Calculated properties

[DFT-r2SCAN] Ca3Zn2 (P4/mbm): width of the photon-energy range with indefinite permittivity = 0.00 eV, CIELAB chroma C*_ab = 1, CIELAB lightness = 90, a* = -1, CIELAB b* = 1, lowest principal plasma energy = 3.80 eV
[DFT-PBE] B2 YIr (No. 221): density ρ = 11.56 g/cm^3, energy above the convex hull of competing phases = 2 meV per atom, E_coh per atom = 6.55 eV/atom, density of states at the Fermi level = 0.46 per eV per atom
[PET-OMAD-S (machine-learned potential)] wurtzite BP, under 8 GPa pressure: bulk elastic modulus = 192 GPa; vs observed: BP (zinc blende, F-43m) at ambient pressure: bulk modulus 174 GPa (powder, 300 K, XRD in diamond anvil cell)
[DFT-PBE] tetragonal CsCaSb (No. 129): density ρ = 3.69 g/cm^3, E_coh per atom = 2.61 eV/atom